## La5Sc [Cmmm]
r²SCAN results
mean Bader charge (La): 0.04 e
mean Bader charge (Sc): -0.21 e

## monoclinic ZrO2 [P21/c], C on O's site next to Ge on Zr's site
PBE0 results
remark: the host may rearrange around C_O–Ge_Zr(+6); C_O–Ge_Zr(+6) may not be converged
transition level above valence band (+6/+4): 2.15 eV

## Ca6Ir5Al7 [P6_3/mcm]
r²SCAN results
interband ε2 (0.5 eV): 75
interband ε2 (0.75 eV): 44
interband ε2 (1 eV): 28
interband ε2 (1.25 eV): 18
interband ε2 (1.5 eV): 16
interband ε2 (2 eV): 15

## Fe2CoPd [C2/m]
EAM (force field) results
volume: 12.5 Å³/atom

## Mg3IrGa3Ge2 [P-62m]
r²SCAN results
states at the Fermi level per eV per atom of its element (Ir 5d): 0.30
states at the Fermi level per eV per atom of its element (Ga 4s): 0.081
states at the Fermi level per eV per atom of its element (Ga 4p): 0.36
states at the Fermi level per eV per atom of its element (Ge 4s): 0.025
states at the Fermi level per eV per atom of its element (Ge 4p): 0.67

## Co2MnNiB2 [Fmm2], +2.25% shear, axes [001] and [100]
MACE-MPA-0 (machine-learned potential) results
lowest optical phonon at the zone centre (negative if imaginary): 137.9 cm⁻¹

## CoPd7 [I4/mmm]
r²SCAN results
net moment: 0.55 μB/atom

## CuMg2GaS4 [I-42m]
r2SCAN+rVV10 results
net moment: 0.00 μB/atom

## SrAsH [P21/m], (110) surface, 15.8 Å film
HISS results
calculated band gap: 1.71 eV

## R-3m RbTmS2(10-14) with a P6_3mc AlN(11-20) overlayer
r2SCAN+rVV10 with HSE06 band edges results
remark: 4f levels left out
valence offset (film less substrate): -0.634 eV
conduction offset (film less substrate): 1.83 eV

## NiCo2Se4(010) [C2/m], thickness t = 7.1 Å
r²SCAN results
work function: 5.17 eV

## Sn2AsBr [R-3m], spin polarization neglected
r2SCAN+rVV10 results
calculated band gap: 0.00 eV

## Tl2SeOF4 [Cmcm]
r2SCAN+rVV10 results
field gradient Vzz (F): 12.2 ×10²¹ V/m²
field gradient's asymmetry (F): 0.21

## alpha-quartz SiO2 [P3221], interstitial K
HSE results
remark: the host may rearrange around K_i(-1)
transition level above valence band (+1/-1): 6.58 eV
transition level below conduction band (+1/-1): 1.20 eV

## Na2CuHgF8 [P-1]
r²SCAN results
site moments (Hg): 0.33 μB

## GdOS [Cmce]
r²SCAN results
field gradient Vzz (Gd): 12.0 ×10²¹ V/m²
field gradient's asymmetry (Gd): 0.54
quadrupole coupling size (Gd): 367 MHz
highest NQR line (Gd): 192 MHz
field gradient Vzz (O): 0.94 ×10²¹ V/m²
field gradient's asymmetry (O): 0.83

## Fr3MnF6 [I4/mmm]
HSE results
sizes of the largest moments within atomic spheres (Mn): 3.31 μB

## CrMnSb2 [P-3m1]
r²SCAN results
elastic constant (C11): 108 GPa
elastic constant (C12): 51.4 GPa
elastic constant (C13): 44.1 GPa
elastic constant (C33): 101 GPa
elastic constant (C44): 52.9 GPa
elastic constant (C14): -3.2 GPa

## Y4OsBr4 [C2/c]
r2SCAN+rVV10 results
vibrational free energy (50 K): 23 meV/atom
vibrational free energy (100 K): 17 meV/atom
vibrational free energy (200 K): -7 meV/atom
vibrational free energy (298 K): -42 meV/atom
vibrational free energy (600 K): -196 meV/atom
vibrational free energy (1000 K): -459 meV/atom

## Bi5Se5S2 [C2/m]
r2SCAN+rVV10 results
elastic constant (C44): 9.9 GPa
elastic constant (C55): 14.0 GPa
elastic constant (C66): 23.0 GPa
elastic constant (C15): 1.4 GPa
elastic constant (C25): -1.4 GPa
elastic constant (C35): -3.0 GPa

## AgBiCo2F8 [Cmmm]
r2SCAN+U results
electron density of states mass: 1.2 m_e
effective density of conduction states at 300 K: 3.1e+19 per cm³
distance to the next conduction band of its spin: 0.44 eV
hole mass: 5.1 m_e
hole density of states mass: 13 m_e
effective density of valence states at 300 K: 1.2e+21 per cm³

## ordered Hg0.5Cd0.5Te [P-4m2], Li_Hg
r2SCAN+rVV10 with HSE06 band edges results
transition level above valence band (0/-1): 0.02 eV
transition level below conduction band (0/-1): 0.70 eV

## Zr3NiPdAuAl3 [P-6]
r²SCAN results
interband ε2 (3 eV): 13
interband ε2 (5 eV): 9.1

## Rh3Ge [I4/mcm]
r²SCAN results
interband ε2 (0.5 eV): 94
interband ε2 (0.75 eV): 66
interband ε2 (1 eV): 64
interband ε2 (1.25 eV): 50
interband ε2 (1.5 eV): 42
interband ε2 (2 eV): 35

## P21/m TiS3(001) on P42/mnm Bi2MgO6(110)
r2SCAN+rVV10 results
work of separation: 0.862 J/m²
shortest distance across: 1.57 Å
interface dipole: -2.06 eV

## amorphous Sb16Ge14Se53Te17
r2SCAN+rVV10 results
remark: a learned potential made the glass
electronic dielectric constant: 9.63
static dielectric constant: 20.7

## SrAg2SnF8 [P2/m]
r²SCAN results
electron mass (at 5° from the normal to the ab plane): 0.52 m_e
electron mass (along b): 0.57 m_e
electron mass (at 5° from a): 0.61 m_e

## Zr5Sn3C [P6_3/mcm]
r²SCAN results
absorption of a small sphere in water (400 to 700 nm): 12 μm²/μm³
absorption of a small sphere in water (700 to 1350 nm): 4.9 μm²/μm³

## Mg4Pd5Bi [P4/mmm]
r²SCAN results
remark: metallic, and in good metals electrons carry most of the heat
bulk over shear modulus: 4.88
longitudinal sound speed: 3.99 km/s
transverse sound speed: 1.60 km/s
mean sound speed: 1.81 km/s
Debye temperature: 211 K
minimum lattice thermal conductivity: 0.61 W/(m K)

## pyrochlore FeF3
r2SCAN+U results
gap slope with pressure: -6.7 meV/GPa
calculated gap slope with log volume: 0.40 eV
calculated least direct gap slope with log volume: 0.32 eV
log moment slope with log volume: 0.02
hydrostatic bulk modulus: 58.9 GPa
measured: FeF3 (R-3c): bulk modulus = 14 GPa (time-of-flight neutron powder diffraction to 8.28 GPa)

## Ca2TeCl2 [P-3m1]
DFT-LDA results
volume: 26.1 Å³/atom

## Ca2WN3 [P-1]
r²SCAN results
rms displacement at 298 K (Ca, a): 0.101 Å
rms displacement at 298 K (Ca, b): 0.084 Å
rms displacement at 298 K (Ca, c): 0.093 Å
rms displacement at 298 K (W, a): 0.072 Å
rms displacement at 298 K (W, b): 0.063 Å
rms displacement at 298 K (W, c): 0.071 Å